Within PBEsol+DMFT, S3V2 [R-3c, No. 167] is found to have a coefficient of the T-linear term in the electronic heat capacity of 8.325 mJ/(mol K²).

Within PBEsol+DMFT, AsC2InV4 [P-6m2, No. 187] is found to have a coefficient of the T-linear term in the electronic heat capacity of 14.472 mJ/(mol K²).

HfVNi2Ge4 [P4mm] (on the lattice of HfTiNi2Ge4) was studied in PBEsol+DMFT, where its coefficient of the T-linear term in the electronic heat capacity equals 28.312 mJ/(mol K²).

Within PBEsol+DMFT, MoCu5 [R32] is found to have a coefficient of the T-linear term in the electronic heat capacity of 38.616 mJ/(mol K²).

Within PBEsol+DMFT, orthorhombic perovskite MoO3Sr [Imma, No. 74] is found to have a coefficient of the T-linear term in the electronic heat capacity of 6.330 mJ/(mol K²). Experimentally, it has a Sommerfeld coefficient of 7.9 mJ/(mol K²) (roughly, from the heat capacity, on single crystals).

Within PBEsol+DMFT, AsNiSe [Pmn21, No. 31] is found to have a coefficient of the T-linear term in the electronic heat capacity of 5.634 mJ/(mol K²).

HfNiSi3Zr [Amm2, No. 38] (constrained to the HfTiNiSi3 lattice) was studied in PBEsol+DMFT, where its coefficient of the T-linear term in the electronic heat capacity equals 7.482 mJ/(mol K²).

Within PBEsol+DMFT, NTiV2 [P4/nmm, No. 129] is found to have a coefficient of the T-linear term in the electronic heat capacity of 8.804 mJ/(mol K²).

Within PBEsol+DMFT, NiPRh(1 0 0) [P4/nmm, No. 129] (3.5 Å thick film) is found to have a coefficient of the T-linear term in the electronic heat capacity of 2.532 mJ/(mol K²).

Within PBEsol+DMFT, C4TaTi2V3 [P-3m1, No. 164] (pressure: 4 GPa) is found to have a coefficient of the T-linear term in the electronic heat capacity of 22.38 mJ/(mol K²).

La2NiGa6 [Fm-3m] was studied in PBEsol+DMFT, where its coefficient of the T-linear term in the electronic heat capacity equals 5.661 mJ/(mol K²).

Within PBEsol+DMFT, Ni2P3V(0 1 0) [Pmc21, No. 26] (8.6 Å thick film) is found to have a coefficient of the T-linear term in the electronic heat capacity of 29.118 mJ/(mol K²).

MgYScNi2 [I-4m2] was studied in PBEsol+DMFT, where its coefficient of the T-linear term in the electronic heat capacity equals 10.765 mJ/(mol K²).

Within PBEsol+DMFT, AsCoHf(1 0 0) [Pnma, No. 62] (9.6 Å thick film) is found to have a coefficient of the T-linear term in the electronic heat capacity of 4.374 mJ/(mol K²).

NbTaAl2 [Cmmm] was studied in PBEsol+DMFT, where its coefficient of the T-linear term in the electronic heat capacity equals 4.204 mJ/(mol K²).

Si4TaTi [F222, No. 22] was studied in PBEsol+DMFT, where its coefficient of the T-linear term in the electronic heat capacity equals 3.414 mJ/(mol K²).

Within PBEsol+DMFT, NbWGeC3 [P3m1] is found to have a coefficient of the T-linear term in the electronic heat capacity of 5.982 mJ/(mol K²).

AuRh2Y3 [P4/mmm, No. 123] was studied in PBEsol+DMFT, where its coefficient of the T-linear term in the electronic heat capacity equals 7.368 mJ/(mol K²).

Al6TiW2 [C222, No. 21] was studied in PBEsol+DMFT, where its coefficient of the T-linear term in the electronic heat capacity equals 19.017 mJ/(mol K²).

Within PBEsol+DMFT, CuNbRu [I4mm, No. 107] is found to have a coefficient of the T-linear term in the electronic heat capacity of 6.189 mJ/(mol K²).

Within PBEsol+DMFT, Sc2ZrNiCu2Al3 [Amm2] is found to have a coefficient of the T-linear term in the electronic heat capacity of 11.691 mJ/(mol K²).

Within PBEsol+DMFT, BaRh3Sn2 [P6/mmm] is found to have a coefficient of the T-linear term in the electronic heat capacity of 5.748 mJ/(mol K²).

CaNiSi2 [P63/mmc, No. 194] was studied in PBEsol+DMFT, where its coefficient of the T-linear term in the electronic heat capacity equals 2.908 mJ/(mol K²).

TaCoCu4 [F-43m] (on the lattice of TaIrCu4) was studied in PBEsol+DMFT, where its coefficient of the T-linear term in the electronic heat capacity equals 4.896 mJ/(mol K²).